{"formula": "chromium(III) telluride (Cr2Te3)", "sg": "P63/mmc", "observed": "Cr2Te3 (P-31c): net moment 0.8 μB/atom (from magnetisation measurements)", "xc": "r2SCAN+rVV10", "net moment [μB/atom]": 1.21}
{"formula": "HoNiC2", "sg": "Amm2", "xc": "r2SCAN", "mean linear thermal expansion (1000 K) [ppm/K]": 9.4, "mean linear thermal expansion (1300 K) [ppm/K]": 9.5}
{"formula": "Mg3Se2S", "sg": "Cc", "case": "sulfur interstitial (S_i)", "xc": "r2SCAN+rVV10 with HSE06 band edges", "remark": "further charges may be stable", "zero phonon line (hole capture at charge -2) [eV]": 2.79, "relaxation energy (hole capture at charge -2) [eV]": 0.73, "mean phonon energy (hole capture at charge -2) [meV]": 26, "lower bound on the Huang Rhys factor (hole capture at charge -2)": 28.3, "classical barrier to nonradiative capture (hole capture at charge -2) [eV]": 1.44, "emission peak if radiative (hole capture at charge -2) [eV]": 2.06}
{"formula": "Sr2Ca2Pd3", "sg": "C2/m", "xc": "r2SCAN", "states at the Fermi level per eV per atom of its element (Sr 4d)": 0.38, "states at the Fermi level per eV per atom of its element (Ca 3d)": 0.29, "states at the Fermi level per eV per atom of its element (Pd 4d)": 0.079}
{"formula": "quadruple perovskite YCu3Cr4O12", "xc": "r2SCAN+U", "energy of formation [eV/atom]": -2.02}
{"formula": "Au6InAl", "sg": "P4/mmm", "xc": "r2SCAN+SOC", "calculated band gap [eV]": 0.00}
{"formula": "LiSrBi", "sg": "Pnma", "case": "neutral bismuth interstitial (Bi_i), pure-element reservoirs, 24-atom supercell", "xc": "HSE06", "remark": "doubtful: it includes the strain energy of another functional's geometry", "defect formation energy [eV]": 2.54}
{"formula": "scandium nickel borocarbide (ScNi2B2C)", "sg": "I4/mmm", "xc": "r2SCAN", "quadrupole coupling size (Ni) [MHz]": 11.3, "highest NQR line (Ni) [MHz]": 5.64, "field gradient Vzz (B) [×10²¹ V/m²]": -1.47, "field gradient's asymmetry (B)": 0.00, "quadrupole coupling size (B) [MHz]": 1.45, "highest NQR line (B) [MHz]": 0.723}